Simulation summary

crystal, space group, system, method, remark, result, expt.
CaSc2MgZn4, R-3m, -, DFT-r2SCAN, -, imaginary part of the interband dielectric function at 3 eV 13; imaginary part of the interband dielectric function at 5 eV 6.0, -
KAu3Cd4, P4/mmm, -, "r2SCAN, harmonic", -, "ω_max (r2SCAN) 147 cm^-1; lowest cell-doubling phonon frequency (r2SCAN, negative if imaginary) 20 cm^-1; ratio of the frequencies just above and just below the lowest phonon gap in r2SCAN (1 for a gapless spectrum) 1; r2SCAN rms vibrational amplitude of Au per Cartesian direction at 0 K 0.04 angstrom; mean vibration frequency of gold atoms with the r²SCAN meta-GGA 75 cm^-1; r²SCAN average force constant of gold 82 N/m", -
gallium orthovanadate, "C2/m, No. 12", "vanadium on the gallium site, growth conditions giving the lowest defect formation energy", r2SCAN with HSE06 band edges, -, formation energy at the VBM for charge state +2 -4.63 eV; formation energy at the VBM for charge state +1 -2.29 eV; formation energy at the VBM for charge state 0 0.12 eV; formation energy at the VBM for charge state -1 3.03 eV, -
PtCaGe3, "I4mm, No. 107", -, DFT-r2SCAN, -, imaginary part of the interband dielectric function at 3 eV 19; imaginary part of the interband dielectric function at 5 eV 7.2, -
BaSr2SnN, P4/mmm, -, DFT-PBEsol, -, intrinsic resistivity at 300 K 53.6 uOhm cm, -
Fm-3m Rh(100) on P4/nmm BaZrN2(001), -, -, r2SCAN+rVV10, this method failed a lab check: work of separation, W_sep 1.54 J m⁻², -
Co2BeSi, Fm-3m, -, DFT-r2SCAN, -, shear modulus G 137 GPa; Young's modulus 346 GPa, -
ZnCdSiO4, "Pnma, No. 62", -, DFT-r2SCAN, -, formation energy per atom -2.14 eV/atom, -
HgPd5Se(101) slab, "P4/mmm, No. 123", "terminated by a half layer of Pd, with Pd and Pd beneath", DFT-r2SCAN, -, specific surface energy 1.13 J m⁻², -
Ag2PtY5, "Pbam, No. 55", -, DFT-r2SCAN, -, DOS at the Fermi level 0.92 per eV per atom, -
Fd-3m NdMg2(111) on Pn-3m Cu2O(111), -, -, r2SCAN+rVV10, this method failed a lab check: work of separation, W_sep 2.81 J m⁻², -
CuSe, P4/nmm, -, DFT-r2SCAN, -, calculated energy gap 0.00 eV, -
Zn4Ir2Ca, "I4/mmm, No. 139", -, DFT-HSE06, -, density of states within about 0.2 eV of the Fermi energy 0.361 states/eV per atom, -
InMnBiO6, "P-31c, No. 163", -, r2SCAN+U, -, average volume per atom 11.9 Å3/atom, -
Al4GaAg3Sr2, "P-4m2, No. 115", -, DFT-r2SCAN, -, hyperbolic bandwidth 0.00 eV; mean imaginary part of the interband dielectric function from 800 to 2500 nm 32, -
amorphous Hf47Zr28Ta13Al12 oxide, -, -, r2SCAN+rVV10, a learned potential made the glass; this method failed its lab check; its conductivities tend to be low, κAF(600 K) 1.01 W/mK, -
Ni6NbSc, "Pmm2, No. 25", -, DFT-r2SCAN, -, lightness in the CIE L*a*b* color space 81; a* (CIELAB colour) -1; CIELAB b* 2; colour coordinate C* (CIELAB) 2, -
BaAl2O7B2(0001) slab, "R32, No. 155", "terminated by a half layer of Ba, with O3B beneath, from the bulk band edges", DFT-HSE06, -, E_vac − E_CBM -1.17 eV, -
cation-ordered rock-salt trilithium niobate, -, "F_O center, 24g (0.12, 0.12, 0.64)", r2SCAN with HSE06 band edges, -, transition level ε(+1/0) measured from the VBM 4.47 eV; transition level ε(0/−1) measured from the VBM 4.79 eV, -
ZrSrTe3(102) slab, "Pnma, No. 62", -, r2SCAN+rVV10, -, work function 4.44 eV, -
copper antimony disulphide, "Pnma, No. 62", -, r2SCAN+rVV10, -, hydrostatic bulk modulus 28.4 GPa, "bulk modulus 49 GPa (single crystal, synchrotron single-crystal XRD in neon)"
InV3O6, "R3, No. 146", -, SOGGA, -, density of states within about 0.2 eV of the Fermi energy 0.647 states/eV per atom; spin polarization near the Fermi level 99.98 %; maximum spin magnetic moment on a single atom 1.884 Bohr magnetons, -
AgCoSe2O8, "C2/m, No. 12", -, r2SCAN+U, elastically unstable, elastic tensor component C46 37.9 GPa, -
Re3B/4H-SiC(0001) interface, -, -, DFT-r2SCAN, -, interface energy 2.66 J m⁻², -
HPC-bismuth sesquioxide, -, positive charge carriers (holes), HSE06 + SOC, -, "S (600 K, doping 1e+18 cm⁻³) 714 uV/K; S (600 K, doping 1e+19 cm⁻³) 515 uV/K; S (600 K, doping 1e+20 cm⁻³) 316 uV/K; S (600 K, doping 1e+21 cm⁻³) 114 uV/K", -
Sc3TeSe, P21/m, -, DFT-r2SCAN, -, average volume per atom 22.6 Å3/atom, -
pentatitanium trisilicide, "P6_3/mcm, No. 193", -, DFT-r2SCAN, -, ρ_calc 4.38 g/cm³; energy relative to competing phases -37 meV per atom; energy of cohesion 5.48 eV/atom; DOS at the Fermi level 0.49 per eV per atom, density 4.3 g/cm³
RbNaPoCl6, P312, -, r2SCAN shifted to the HSE06 gap + SOC, -, direct optical absorption onset E_onset at 1 μm⁻¹ 3.28 eV; calculated offset of the absorption onset above the band gap 0.01 eV; direct optical absorption onset E_onset at 10 μm⁻¹ 3.29 eV; 589 nm absorption coefficient due to k-conserving transitions 0.00 per μm; limiting efficiency of a 0.5-micrometre-thick solar cell based on the direct absorption spectrum 2.4 %, -
Al9Ru5Y2, "I4/mmm, No. 139", -, DFT-r2SCAN, "metallic, and in good metals electrons carry most of the heat", "B/G ratio 1.52; longitudinal speed of sound 6.76 km/s; transverse speed of sound 4.00 km/s; average speed of sound 4.43 km/s; characteristic Debye temperature Θ 527 K; κL,min 1.3 W/mK", -
ordered Ge0.75Si0.25O2, "P3_221, No. 154", n-type conduction, r2SCAN + SOC, -, largest ratio of power factor to scattering time at 300 K 2.8 ×10¹⁰ W/(m K² s); largest ratio of power factor to scattering time at 600 K 7.7 ×10¹⁰ W/(m K² s); largest ratio of power factor to scattering time at 900 K 14 ×10¹⁰ W/(m K² s), -
HfPu2NiS5, "Cmc2_1, No. 36", -, DFT-r2SCAN, -, principal EFG component Vzz at the Ni site 2.57 ×10²¹ V/m²; EFG asymmetry parameter η at the Ni site 0.37; magnitude of CQ(Ni) 10.1 MHz; highest nuclear quadrupole resonance frequency of nickel 5.16 MHz; principal EFG component Vzz at the Hf site -11.4 ×10²¹ V/m²; EFG asymmetry parameter η at the Hf site 0.65, -
amorphous Y24.7Zr6.7Si3.4Hf2.6O62.5, -, -, r2SCAN+rVV10, a learned potential made the glass; this method failed its lab check; its conductivities tend to be low, κAF(600 K) 0.980 W/mK, -